Computed values

formula & symmetry & case & theory & volume [Å³/atom] & experiment \\
\hline
GaAl$_{3}$AsSb$_{3}$ & P3m1, trigonal & +1% biaxial strain parallel to (10$\bar{1}$0) & PET-OMAD-S (machine-learned potential) & 27.9 & - \\
GaAl$_{2}$As$_{3}$ & P6$_{3}$mc, hexagonal & - & HSE06 & 22.9 & - \\
wurtzite ZnSe & - & -1.5% biaxial strain parallel to (10$\bar{1}$0) & r2SCAN & 22.4 & unstrained ZnSe (P63mc): volume 22.39 Å³/atom (diffraction) \\
C15 ZrCo$_{2}$ & Fd$\bar{3}$m, cubic & +1.5% biaxial strain parallel to (001) & HSE06 & 13.3 & unstrained ZrCo2 (Fd-3m): volume 13.89 Å³/atom (diffraction) \\
C12H7N2O7Pr & Cc & - & r²SCAN+rVV10 & 10.0 & - \\
Ca2YHfSb4 & P2/m & - & r²SCAN+rVV10 & 29.2 & - \\
NbAu & Cmme, orthorhombic & - & LDA & 16.9 & - \\
Sr$_{3}$Pt$_{2}$Al$_{9}$ & Immm, orthorhombic & - & r2SCAN & 21.1 & - \\
NaZr$_{2}$SbTe$_{2}$ & R$\bar{3}$m, rhombohedral & - & MACE-MPA-0 (machine-learned potential) & 27.6 & - \\
PtAgCu$_{3}$ & Cm, monoclinic & - & r2SCAN & 13.6 & - \\
CoNiGa$_{2}$ & P4/mmm, tetragonal & 1/1 SL & CHGNet 0.3.0 (machine-learned potential) & 12.2 & - \\
YS$_{2}$ & P2$_{1}$/c, monoclinic & - & r2SCAN & 20.2 & - \\